- Ag2CdSiS4 in #31, biaxial ε∥ = +2.4%, (010) plane: HSE calculated minimum direct band gap 2.179 eV; vs measured: unstrained Ag2CdSiS4 (Pmn21): band gap = 2.56 eV (powder, diffuse reflectance)
- C3H5NS2 in #2, at 1.5 GPa: r²SCAN calculated minimum direct band gap 2.983 eV